compound  space group  case  theory  remark  result  measured
Ba5BiSbO2  P4/mmm  p-type carriers  HSE06+SOC  -  max. power factor/τ (T = 300 K) 3.5 ×10¹⁰ W/(m K² s); max. power factor/τ (T = 600 K) 11 ×10¹⁰ W/(m K² s); max. power factor/τ (T = 900 K) 19 ×10¹⁰ W/(m K² s)  -
NiAs-type nickel bismuthide  -  -  r2SCAN meta-GGA  -  ε_2^inter(0.5 eV) 69; ε_2^inter(0.75 eV) 61; ε_2^inter(1 eV) 45; ε_2^inter(1.25 eV) 25; ε_2^inter(1.5 eV) 21; ε_2^inter(2 eV) 15  -
lead germanate (Pb5Ge3O11)  P3  -  HSEsol  -  bulk modulus K 37 GPa  bulk modulus = 39.51 GPa (trigonal, single crystal, 298 K, Hill average of single-crystal constants, adiabatic, ultrasonic pulse)
Rb2SrU2O7  I4/mmm  -  r2SCAN+U  -  enthalpy of formation -3.14 eV/atom  -
KPO2NH  R-3  N 1s core-level photoemission  HSE06 hybrid DFT  -  BE relative to the VBM 395.52 eV  -
CaIrZnGa  C2/m  -  r2SCAN meta-GGA  -  11 component of the elastic stiffness tensor in Voigt notation 106 GPa; 12 component of the elastic stiffness tensor in Voigt notation 58.2 GPa; 13 component of the elastic stiffness tensor in Voigt notation 52.0 GPa; 22 component of the elastic stiffness tensor in Voigt notation 122 GPa; 23 component of the elastic stiffness tensor in Voigt notation 63.5 GPa; 33 component of the elastic stiffness tensor in Voigt notation 92.5 GPa  -
C26H31NO4  P1  -  r2SCAN+rVV10  -  electron effective mass m_n* (density of states) 7.4 mₑ; effective density of states at the conduction band edge at room temperature 5e+20 cm^-3; energy distance from the lowest conduction band to the next 0.03 eV; hole DOS mass m_dh 18 mₑ; effective density of states for holes at room temperature 1.9e+21 cm^-3; energy separation between the two highest valence bands 0.20 eV  -
LiAlTiO4  Imma  -  r2SCAN with the gap of HSE06, with independent particles  -  highest principal refractive index n_max (λ → ∞) 2.03; single-oscillator energy E_0 8.2 eV  -
Y4AgBiS8  R3m  electron transport  HSE06+SOC  -  max. power factor/τ (T = 300 K) 5.5 ×10¹⁰ W/(m K² s); max. power factor/τ (T = 600 K) 15 ×10¹⁰ W/(m K² s); max. power factor/τ (T = 900 K) 22 ×10¹⁰ W/(m K² s)  -
VNiRuIr  Pmmm  -  r2SCAN meta-GGA  -  bare intraband plasma frequency ħω_p 5.38 eV; lowest unscreened intraband plasma energy over electric-field directions 4.74 eV; −ε_1/ε_2 at 633 nm 0.19; solar absorptance α_s (opaque) 29 %; VLT (10 nm film) 7 %; width of the hyperbolic frequency range 0.00 eV  -
Hf2NiPdCu2In2  P-4m2  -  r2SCAN meta-GGA  -  electric field gradient V_zz at Hf -1.51 ×10²¹ V/m²; asymmetry parameter of the electric field gradient at Hf 0.22; magnitude of e²qQ/h at the Hf site 123 MHz; max. NQR freq. (Hf) 26.2 MHz; electric field gradient V_zz at Ni 0.09 ×10²¹ V/m²; asymmetry parameter of the electric field gradient at Ni 0.00  -
Ba6IrO  P-31m  -  r2SCAN+rVV10  -  V/N 47.1 Å3/atom  -
Zn2GeSiP4  I-4  -  r2SCAN meta-GGA  -  largest electro-optic tensor element r_ij 2.85 pm/V; largest product of the cubed refractive index and the Pockels coefficient 90.6 pm/V; highest n³r normalized by the relative permittivity in the field direction 7.72 pm/V  -
potassium nitrate (KNO3)  R32  -  r2SCAN0  -  theoretical band gap 6.31 eV  -
SrZrSO6  P312  sheared by +2.4% between the [11-20] and [0001] axes  DFT (PBEsol)  -  lowest zone-centre optic mode frequency (negative when imaginary) 42.14 cm⁻¹; orientationally averaged electronic relative permittivity ε_r,∞ 3.764; orientationally averaged refractive index in the long-wavelength limit 1.940  -
HfAg  P4/nmm  -  PBEsol+SOC  -  phonon energy at which the cumulative resistivity at 77 K reaches 50% of its total 11 meV  -
thorium oxytelluride (ThOTe)  P4/nmm  -  HSE06 hybrid DFT  -  theoretical minimum direct band gap 0.89 eV  optical gap = 1.45 eV (at an unstated temperature, by optical absorption, on a single crystal)
Fe3Ni  P4/mmm  -  r2SCAN meta-GGA  -  magnetic moment at the Ni site 0.77 Bohr magnetons  -
CFC-12 (CCl2F2)  Fdd2  -  r2SCAN+rVV10 shifted to the HSE06 gap  -  direct-transition absorption onset at α = 1 × 10⁴ cm⁻¹ 7.31 eV; theoretical excess of the optical onset over the energy gap 0.04 eV; direct-transition absorption onset at α = 10 × 10⁴ cm⁻¹ 7.61 eV; direct absorption coefficient at 589 nm 0.00 per μm; ideal PCE at 0.5 μm absorber thickness (direct transitions only) 0.0 %  -
Bi2AsS2  C2/m  electrons  r2SCAN+SOC  The undoped crystal's own electrons and holes change the coefficient by 10 μV/K or more up to 10¹⁹ per cm³ at 300 K, up to 10²⁰ at 600 K and up to 10²⁰ at 900 K, and the second set's often at heavier doping and lower temperature too. Those values hang on the gap, and on giving electrons and holes the same relaxation time. r2SCAN usually makes a gap too narrow. HSE06 gives these bands a gap of 0.12 eV  peak relaxation-time-normalized power factor at 900 K with S at least 100 μV K⁻¹ in absolute value 30 ×10¹⁰ W/(m K² s)  -
Ca6Pb2N  Fm-3m  -  r2SCAN meta-GGA  -  solar absorptance α_s (opaque) 57 %; VLT (10 nm film) 24 %; average interband ε₂ between 800 and 2500 nm 6.7  -
B2Ga4As3Sb3  P3m1  -  DFT-LDA  -  V/N 21.9 Å3/atom  -
Y7RhBr12  R-3  -  r2SCAN+rVV10  -  shear modulus μ 13.2 GPa; Young's modulus 32.2 GPa; Poisson's ratio σ 0.22; crystallographic density D_x 4.55 g/cc; B 18.0 GPa; universal anisotropy factor A_U 1.5  -
CoNi14Al  Amm2  -  r2SCAN meta-GGA  -  net spin moment 0.67 Bohr magnetons per atom  -